two-layer pseudowollastonite (CaSiO3): calculated and measured properties

Heat capacity at 300 K
- calculated, r2SCAN, quasi-harmonic to first order, at constant pressure, with the electrons' part, if any: 87.5 J/(K mol CaSiO3)
- measured: 87.45 J/(mol K) (heat capacity, 298.15 K, fit to published low-temperature and drop calorimetry)

Density
- calculated, r²SCAN: 2.92 g/cm³
- calculated, r2SCAN+rVV10: 2.96 g/cm³
- calculated, r2SCAN0: 2.96 g/cm³
- calculated, SCAN: 2.95 g/cm³
- calculated, r2SCANh: 2.94 g/cm³
- calculated, HSE06: 2.9 g/cm³
- measured: 2.9 g/cm³ (pseudowollastonite)
- measured: 2.899 g/cm³ (pseudowollastonite, 298 K, X-ray)
- measured: 2.905 g/cm³ (α, pseudowollastonite)

Static dielectric constant
- calculated, HSE06: 9.6
- calculated, PBEsol: 10.38
- calculated, r2SCANh: 8.9
- calculated, r²SCAN: 9.1
- calculated, r2SCAN0: 8.5
- measured: 6.82 (α, ceramic, microwave frequency)

Thermal expansion at 300 K
- calculated, r²SCAN: 14 10⁻⁶/K
- calculated, r2SCAN, quasi-harmonic to first order: 12.9 10⁻⁶/K
- measured: 11.18 10⁻⁶/K (α, 298 to 1273 K)

Volume
- calculated, r2SCAN+rVV10: 13.04 Å³/atom
- calculated, PET-MAD-S 1.6+D3(BJ) (machine-learned potential): 13.06 Å³/atom
- calculated, PBEsol: 13.12 Å³/atom
- calculated, HSE06: 13.31 Å³/atom
- calculated, SCAN: 13.09 Å³/atom
- calculated, rigid-ion Morse (force field): 13.45 Å³/atom
- calculated, MACE-MPA-0 (machine-learned potential): 13.76 Å³/atom
- calculated, r2SCAN0: 13.05 Å³/atom
- calculated, r²SCAN: 13.2 Å³/atom
- calculated, r2SCANh: 13.14 Å³/atom
- measured: 13.27 Å³/atom (diffraction)

Formation energy
- calculated, r2SCAN+rVV10: -3.303 eV/atom
- calculated, r2SCAN+D3(BJ): -3.3 eV/atom
- calculated, SevenNet-0+D3(BJ) (machine-learned potential): -3.123 eV/atom
- calculated, PBEsol: -3.077 eV/atom
- calculated, SCAN: -3.281 eV/atom
- calculated, HSE06: -3.118 eV/atom
- calculated, r²SCAN: -3.26 eV/atom
- calculated, MACE-MPA-0 (machine-learned potential): -3.173 eV/atom
- calculated, r2SCANh: -3.282 eV/atom
- calculated, r2SCAN0: -3.312 eV/atom
- measured: -377.4 kcal/mol, or -3.273 eV/atom (formation enthalpy, α (pseudowollastonite), 298 K)
- measured: -1628 kJ/mol, or -3.375 eV/atom (formation enthalpy, 298 K, Kubaschewski's thermochemical tables)
- measured: -1630.7 kJ/mol, or -3.3802 eV/atom (formation enthalpy, α, 298 K)

Bulk modulus
- calculated, r²SCAN: 89 GPa
- calculated, r2SCAN+rVV10: 93 GPa
- measured: 76 GPa (single crystal, single-crystal XRD in diamond anvil cell to 13.6 GPa)
- measured: 81 GPa (single crystal, single-crystal XRD in diamond anvil cell to 10 GPa)